DFT results

We ran r²SCAN + spin-orbit coupling on tetragonal Fe2RhPd in P4/mmm and found that its spin-only saturation magnetization μ₀M_s is 1.69 T.

When monoclinic Tl3Co2F7 in C2 is calculated with r²SCAN+U+rVV10 shifted to the HSE06 gap, the RI (long-wavelength limit) is 1.88, the clamped-ion dielectric permittivity ε(∞) is 3.55, the n(589 nm) is 1.93, the birefringence in the long-wavelength limit is 0.048, the refractive-index anisotropy at 589 nm is 0.056 and the ν_d is 28.

We ran r²SCAN+U on triclinic Ni7(PO4)6 in P-1 and found that its Drude plasma energy ħΩ_p is 0.94 eV, its root mean square (RMS) electron velocity on the Fermi surface is 1.18 ×10⁵ m/s, its λ × ρ_0 is 71.3 ×10⁻¹⁶ Ω m², its smallest intraband plasma frequency is 0.58 eV, its largest principal value of ω_p is 1.30 eV and its electrical resistivity times electron mean free path (ρ·λ) for transport along the best axis is 40.5 ×10⁻¹⁶ Ω m².

When tetragonal B2NP in P-4m2 (-1.2% biaxial strain in the (110) plane) is calculated with PBEsol, the wavenumber of the lowest-lying optical phonon at the Brillouin zone centre (negative if imaginary) is 255.0 1/cm, the lattice thermal conductivity (κ_xx + κ_yy + κ_zz)/3 at 300 K is 111.4 W/m-K, the 300 K lattice thermal conductivity (LTC) transverse to the c axis is 121.0 W/m-K, the lattice thermal conductivity parallel to c (300 K) is 92.32 W/m-K and the lattice thermal conductivity (κ_xx + κ_yy + κ_zz)/3 at 300 K with one isotope per element is 118.6 W/m-K.

We ran r2SCAN on tetragonal La2Ir3GaGe4 in P-4m2 and found that its average Bader charge of La is 1.60 e, its average Bader charge of Ir is -1.23 e, its average Bader charge of Ga is 0.15 e and its average Bader charge of Ge is 0.08 e.

We ran r2SCAN on tetragonal Sr2Y2Sn2O in I4/mmm and found that its O 2p electron count per atom (filled states) is 5.0 and its centroid of the occupied O 2p PDOS (E_F = 0) is -5.34 eV.

We ran SevenNet-0 (machine-learned potential) on tetragonal ordered Cd0.2Zn0.8O in I4/mmm and found that its volume is 11.0 A^3/atom.

Measurements on SrVHO2 (P4/mmm) find an ordered moment of 1.56 μB (for V). We ran r2SCAN on tetragonal SrVHO2 in P4/mmm and found that its largest on-site spin moment (sphere-integrated) is 1.26 μ_B.

We ran r²SCAN+rVV10 on La6GeAs3Cl2 in C2/m and found that its resistivity–mean free path product along the worst axis is 24.6 ×10⁻¹⁶ Ω m².

We ran HSE06 + spin-orbit coupling on wurtzite CdSe in P63mc and found that its S_undoped(900 K) is -628 μV K⁻¹.

We ran r2SCAN on monoclinic Ca6Ag3Zn in P21/m and found that its N(E_F) is 0.67 per eV per atom.

When Ca3(BH4)3(BO3) in Cmc21 is calculated with r2SCAN, the hull distance is 0.0 meV per atom, the cohesive energy per atom is 4.16 eV atom⁻¹ and the mass density is 1.77 g/cm3.

When monoclinic KHAs2O6 in P21/c is calculated with r2SCAN, the 46 component of the elastic stiffness tensor in Voigt notation is -4.2 GPa.

We ran r2SCAN on orthorhombic Cs2UO2(P2O7) in Pmmn and found that its hull distance is 0.0 meV per atom, its cohesive energy per atom is 5.56 eV atom⁻¹, its mass density is 4.67 g/cm3 and its E_form (SOC) is -2.766 eV atom⁻¹.

When monoclinic KH3PO3F in P21/c is calculated with r2SCAN, the electric field gradient V_zz at K is 0.53 ×10²¹ V/m², the EFG asymmetry parameter η at the K site is 0.65, the abs(C_Q) for K is 0.773 MHz, the K NQR frequency ν_NQR (highest line) is 0.413 MHz, the electric field gradient V_zz at P is 3.96 ×10²¹ V/m² and the EFG asymmetry parameter η at the P site is 0.45.

When rhombohedral Sr3NiPtO6 in R-3c is calculated with r²SCAN+U, the 11 component of the elastic stiffness tensor in Voigt notation is 204 GPa, the 12 component of the elastic stiffness tensor in Voigt notation is 79.9 GPa, the 13 component of the elastic stiffness tensor in Voigt notation is 69.7 GPa, the 33 component of the elastic stiffness tensor in Voigt notation is 249 GPa, the 44 component of the elastic stiffness tensor in Voigt notation is 58.2 GPa and the 14 component of the elastic stiffness tensor in Voigt notation is 8.2 GPa.

We ran r2SCAN on monoclinic Y4Mg3Mn2 in P2/m and found that its magnetic moment per atom is 0.00 μB per atom.

When tetragonal SrY2PtO5 in P4/mbm is calculated with r2SCAN, the average Bader charge of Sr is 1.62 e, the average Bader charge of Y is 2.19 e, the average Bader charge of Pt is 0.68 e and the average Bader charge of O is -1.34 e.

When tetragonal MgPdPt2 in P4/mmm is calculated with r2SCAN, the CIELAB lightness L* is 83, the a* value is 1, the b* coordinate in CIELAB colour space is -1 and the CIELAB chroma C* is 2.

When monoclinic AlV3O9 in C2/c is calculated with G₀W₀@r²SCAN, the one-shot GW band gap is 4.56 eV.

When FeV4S8 in F-43m is calculated with r2SCAN, the calculated band gap is 0.00 eV.

We ran r²SCAN+rVV10 shifted to the HSE06 gap on hexagonal Sr(SH)I in P63mc and found that its refractive index at 589 nm (E ⊥ c) is 1.92 and its n (E ∥ c, λ = 589 nm) is 1.91.

We ran r2SCAN on rhombohedral Rh4Sn3As in R3 and found that its B_0 is 101 GPa.

We ran HSE06 on orthorhombic MnGeO4 in Pmmm and found that its calculated band gap is 2.30 eV.

We ran r²SCAN+rVV10 with HSE06 band edges on Fm-3m Al(110) on R-3m SrCN2(01-12), fit 2 (remark: this method failed a lab check: a barrier's change between two metals on one substrate) and found that its Schottky barrier to the conduction band is 1.52 eV and its Schottky barrier to the valence band is 2.89 eV.

When tetragonal YOs2Al2B in P4/mmm is calculated with optB88-vdW, the average DOS within approximately ±0.2 eV of the Fermi level is 0.380 states/eV per atom.

We ran r²SCAN shifted to the HSE06 gap on monoclinic RbGa(SeO4)2 in C2/m and found that its E_onset (direct absorption, α = 1/μm) is 5.54 eV, its calculated optical absorption onset relative to E_g is 0.49 eV, its E_onset (direct absorption, α = 10/μm) is 6.44 eV, its direct optical absorption coefficient α at λ = 589 nm is 0.00 per μm and its ideal solar cell efficiency η (thickness L = 0.5 μm, direct absorption) is 0.0 %.

We ran PET-MAD-S 1.6 (machine-learned potential) on tetragonal BaSb5O8 in P4/m (remark: without LO-TO splitting) and found that its highest phonon wavenumber at q = 0 (without LO–TO splitting) is 675 1/cm.

When the (010) surface of BaSbAs in P21/m (6.4 Å film) is calculated with r2SCAN, the surface energy σ is 0.61 J/m2.

When tetragonal Na10O3Br4 in I4/mmm is calculated with HSE06, the calculated band gap is 3.39 eV.

When RbHgSbCl6 in P312 is calculated with r²SCAN+rVV10, the abs(C_Q) for Sb is 0.879 MHz, the Sb NQR frequency ν_NQR (highest line) is 0.264 MHz, the electric field gradient V_zz at Cl is -9.62 ×10²¹ V/m², the EFG asymmetry parameter η at the Cl site is 0.66, the abs(C_Q) for Cl is 19.0 MHz and the Cl NQR frequency ν_NQR (highest line) is 10.2 MHz.

We ran r²SCAN shifted to the HSE06 gap on tetragonal K3Mg2H7 in I4/mmm and found that its E_onset (direct absorption, α = 1/μm) is 4.87 eV, its calculated optical absorption onset relative to E_g is 0.35 eV, its E_onset (direct absorption, α = 10/μm) is 5.40 eV, its direct optical absorption coefficient α at λ = 589 nm is 0.00 per μm and its ideal solar cell efficiency η (thickness L = 0.5 μm, direct absorption) is 0.0 %.